{"formula": "K2Ta2WO9", "sg": "P3m1", "xc": "an optimally tuned hybrid (PBE-based)", "tuned share of exact exchange at short range [%]": 22.9, "spread of the Wannier function that it's tuned on [Å²]": 1.18}
{"formula": "RbScBr₃", "sg": "P6₃/mmc", "xc": "DFT-r2SCAN", "largest atomic moment [μB]": 0.06, "magnetisation [T]": 0.01, "size of the spin polarisation at Fermi level [%]": 40}
{"formula": "ZnGaAsTe", "sg": "Pmn21", "xc": "DD-r2SCANH with spin-orbit coupling", "excess of the least direct gap over the band gap by DD-r2SCANH [eV]": 0.00}
{"formula": "Th₂PtSi₃", "sg": "C222₁", "xc": "DFT-r2SCAN", "calculated band gap [eV]": 0.00}
{"formula": "Sr2MgZnSi2", "sg": "Pmc21", "xc": "DFT-r2SCAN", "density [g/cm³]": 3.56, "energy above competing phases [meV/atom]": 71, "cohesive energy [eV/atom]": 3.11, "states at Fermi level [per eV per atom]": 0.08}
{"formula": "beta-gallium telluride", "experiment": "GaTe (C2/m): volume 29.94 Å³/atom (diffraction)", "xc": "r2SCAN+rVV10", "volume [Å³/atom]": 30.6}
{"formula": "LiSrSeF", "sg": "P4/nmm", "xc": "DFT-HSE06", "calculated least direct gap [eV]": 4.10, "density [g/cm³]": 4.18, "energy above competing phases [meV/atom]": 42}
{"formula": "Re₃Mn₃In₂C₂", "sg": "P4̄m2", "xc": "DFT-PBE", "remark": "not the ground state; doubtful: it includes the strain energy of another functional's geometry", "energy relative to the P4mm order [meV/atom]": -29.54}